crystal	symmetry	case	theory	remark	result	experiment
Ag3In4	R-3m	-	PET-OMAD-S (machine-learned potential)	-	c44 9.53 GPa; ν_H 0.429; longitudinal acoustic velocity (polycrystalline average) 2.879 km/s; transverse wave speed c_T in a polycrystalline solid 1.014 km/s; elastic Debye temperature θ_D 124.4 K	-
LiCd2GaS4	I-4	+4.5% biaxial strain in the (001) plane	GLLB-SC	-	electron effective mass 0.24 m₀	-
Zr2Cu3AuAl2	#156	-	r2SCAN	-	spectral position of the reflectivity minimum 400 nm; R at the reflectance dip 44 %	-
NiMnTe4	P2/m	-	r²SCAN+rVV10	-	elastic constant C44 28.6 GPa; elastic constant C55 13.6 GPa; elastic constant C66 10.5 GPa; elastic constant C15 2.7 GPa; elastic constant C25 -10.3 GPa; elastic constant C35 10.6 GPa	-
a-Se49Ge25In20As6	-	-	r²SCAN+rVV10	a learned potential made the glass	specific heat capacity in the harmonic approximation at 500 K 0.291 J g⁻¹ K⁻¹; specific heat capacity in the harmonic approximation at 600 K 0.293 J g⁻¹ K⁻¹	-
CdGeS2	#123	-	PET-OMat-S (machine-learned potential)	-	modulus of rigidity (Hill average) 35.28 GPa; Hill-averaged Young's modulus 90.07 GPa; c11 113.6 GPa; c12 56.86 GPa; c13 33.14 GPa; c33 130.8 GPa	-
rhodium ditelluride (RhTe2)	#166	-	vdW-DF-cx	-	volume per atom 25 Å3/atom	RhTe2 (Pa-3): volume 22.27 Å³/atom (diffraction)
VMoGe4	#65	-	SevenNet-0 (machine-learned potential)	-	wavenumber of the lowest-lying optical phonon at the Brillouin zone centre (negative if imaginary) -78.11 cm^-1	-
CuS6Br2	#2	-	r²SCAN+rVV10	-	volume per atom 23 Å3/atom	-
Fe3OF5	#6	-	r²SCAN+U shifted to the HSE06 gap	-	refractive index n for 589 nm light polarised normal to (001) 1.74; refractive index for 589 nm light polarised parallel to the a-axis 1.75; refractive index for 589 nm light polarised parallel to the b-axis 1.98	-
Cs2ThMo3O12	#58	-	r2SCAN	-	calculated minimum direct band gap with spin-orbit coupling 3.99 eV	-
Mg2TiIr3	Cmmm	-	r2SCAN	-	ε_2^inter(3 eV) 19; ε_2^inter(5 eV) 9.8	-
Ag6(AsF6)F6	#148	-	r2SCAN	-	magnetic moment at the Ag site 0.11 μ_B	-
TlMnSe2	#166	-	r2SCAN	-	400–700 nm absorption cross section per volume of a sphere in water in the small-particle limit 15 μm²/μm³; 700–1350 nm absorption cross section per volume of a sphere in water in the small-particle limit 14 μm²/μm³	-
V5MoMn4	#123	-	r2SCAN	-	electronic DOS in a window of about ±0.2 eV centered on the Fermi energy 0.541 states/eV per atom	-
Hf4InGaC2	#187	-	r2SCAN	-	volume per atom 17 Å3/atom	-
CaZrV2O8	#119	Ca-site Li	DD-RSH-CAM	-	ε(1-/0) − E_v 1.76 eV; E_c − ε(1-/0) 3.59 eV	-
Ba3Fe3Se7	P63mc	-	r²SCAN+rVV10	-	energy above hull (E_hull) 0.0 meV per atom; cohesive energy of the solid 4.45 eV per atom; calculated density 5.02 g/cc	-
BaZnTiF7	P21/c	-	r²SCAN+U	-	energy above hull (E_hull) 3 meV per atom; calculated density 4.75 g/cc	-
zinc-blende indium phosphide	#216	As interstitial defect	r²SCAN+rVV10 with HSE06 band edges	further charges may be stable	ε(1+/3+) − E_v 0.21 eV; E_c − ε(1+/3+) 1.21 eV; ε(0/1+) − E_v 0.88 eV; E_c − ε(0/1+) 0.53 eV; ε(1-/0) − E_v 1.31 eV; E_c − ε(1-/0) 0.11 eV	-
Ba3RuO6	#14	-	r2SCAN	-	largest sphere-integrated spin magnetic moment 1.05 μ_B; min E(other magnetic orders) − min E(altermagnetic orders) -20 meV per magnetic atom	-
K2Pb3F8	C2/m	-	r2SCAN	-	electron effective mass 0.74 m₀	-
trititanium pentoxide (Ti3O5)	#36	-	r²SCAN+U	-	dE_g/dP -14.9 meV/GPa; calculated bandgap volume deformation potential α_V 2.65 eV; calculated V(∂E_g^dir/∂V) 2.55 eV; logarithmic derivative of the magnetic moment with respect to volume 0.27; modulus of hydrostatic compression 178 GPa	-
C13H8AgF3N2O3S2	#2	missing H atom, Wyckoff position 2i (0.47, 0.64, 0.51), chemical potentials set by the decomposition products	r²SCAN+rVV10 with HSE06 band edges	-	formation energy for E_F in the middle of the band gap 1.67 eV	-
Ag2CdSnS4	Pmn21	-	r²SCAN+rVV10	-	dE_g/dP 21.4 meV/GPa; calculated bandgap volume deformation potential α_V -1.25 eV; calculated V(∂E_g^dir/∂V) -1.25 eV; modulus of hydrostatic compression 58.3 GPa	-
GaIn3BAs5	Cm	-	MACE-MPA-0 (machine-learned potential)	-	volume per atom 25 Å3/atom	-
TeSO4	#15	pressure: 2 GPa	r²SCAN+D3(BJ)	-	calculated min. direct gap 2.928 eV	-
NiRh4CuIn2	#123	-	r²SCAN + spin-orbit coupling	-	orbital contribution to the Ni magnetic moment with spins oriented along the c axis 0.086 μ_B; orbital moment μ_L of Ni for spins parallel to the a axis 0.090 μ_B	-
Ca3Pd7As4	#12	-	r2SCAN	-	real relative permittivity (n² − k²) at 633 nm 1.4; imaginary permittivity ε″ at 633 nm 14	-
Sc4MgNi	F-43m	-	r2SCAN	-	shortest Sc–Ni bond length 2.61 Å; shortest Mg–Mg distance 2.93 Å; shortest Sc–Mg bond length 3.05 Å	-
Fm-3m strontium chloride (111) deposited on F-43m indium phosphide (110), fit 3	-	-	r²SCAN+rVV10	-	interfacial work of separation 0.347 J/m²; closest atomic contact across the interface 2.70 Å; interfacial dipole -0.441 eV	-
Fm-3m germanium telluride (100) deposited on Fd-3m germanium(110), fit 3	-	-	r²SCAN+rVV10	-	interfacial work of separation 1.21 J/m²; closest atomic contact across the interface 2.52 Å; interfacial dipole -0.601 eV	-